First-principles data

- orthorhombic Fe2 Ir1 Mn1 O6 in Pna21: r2SCAN+U magnetization M 0.00 μB/atom
- rhombohedral Cl6 K1 V1 in R-3: HSE06 calculated band gap 1.99 eV
- tetragonal ordered Sr0.5Ca0.5B2C2 in P4/nbm: PET-OMAD-S (machine-learned potential) bulk modulus K 135 GPa
- rhombohedral Ag5 Br4 F1 in R3m: r2SCAN+rVV10 shifted to the HSE06 gap calculated absorption threshold measured from the band-gap energy 0.03 eV, threshold energy for direct absorption of 10 per micrometer 3.97 eV, direct contribution to the absorption coefficient at 589 nm 6.0 per μm, maximum theoretical PV efficiency for a 0.5-micrometer-thick absorber (direct absorption only) 30.4 %
- hexagonal Al5 C3 N1 in P63mc: r²SCAN volume 11.3 A^3/atom [lab value: volume 11.22 Å³/atom (diffraction)]
- tetragonal K2 Mg5 Sn3 in I4/mmm, electrons as charge carriers: HSE06+SOC Seebeck coefficient S at T = 900 K and doping concentration 1e+18 cm⁻³ -45 uV/K, Seebeck coefficient S at T = 900 K and doping concentration 1e+19 cm⁻³ -46 uV/K, Seebeck coefficient S at T = 900 K and doping concentration 1e+20 cm⁻³ -55 uV/K, Seebeck coefficient S at T = 900 K and doping concentration 1e+21 cm⁻³ -87 uV/K
- hexagonal Ag1 As1 Ba1 in P63/mmc: HSE06+SOC intrinsic σ/τ at 300 K 2.2e-06 ×10¹⁸ per Ω m s, intrinsic σ/τ at 600 K 0.0058 ×10¹⁸ per Ω m s, intrinsic σ/τ at 900 K 0.12 ×10¹⁸ per Ω m s
- tetragonal germanium disulphide in I-42d, (101) slab, terminated by half a plane of S over S and Ge: r²SCAN outward displacement of the outermost S atoms relative to the slab centre -0.11 Å
- orthorhombic diiridium trisulfide in Pbcn, H_i defect, under the most favorable growth conditions for the defect: r2SCAN with HSE06 band edges (remark: further charges may be stable) charge-state +1 formation energy (EF at the VB maximum) 1.36 eV, charge-state 0 formation energy (EF at the VB maximum) 2.91 eV
- orthorhombic Ga2 Ge1 La1 Pd1 in Imm2: r²SCAN calculated band gap 0.00 eV
- melt-quenched amorphous hafnium tantalum oxide (Ta/(Hf+Ta) = 0.08): r2SCAN with HSE06's shift (remark: a learned potential made the glass) calculated optical gap E_opt from Tauc extrapolation 5.074 eV, index of refraction at 633 nm 2.118
- TaIrCu2Ni2 in Imm2: LAK calculated band gap 0.00 eV
- monoclinic Nb3 Ti2 Zn2 in C2/m: r²SCAN absolute value of the nuclear quadrupole coupling constant of zinc 11.0 MHz, maximum zinc nuclear quadrupole resonance (NQR) frequency 3.12 MHz
- orthorhombic Hg1 Pb2 S3 in Immm: PBEsol E_f -0.39 eV per atom
- monoclinic Au4 Ba3 Zn7 in C2/m: r²SCAN lightness (L*) 81, a* value 1, CIELAB yellow-blue coordinate b* 1, CIELAB chroma C* 2
- tetragonal Mg4 Ni1 Rh1 in I422: AM05 density of states N(E) averaged over approximately EF ± 0.4 eV 0.466 states/eV per atom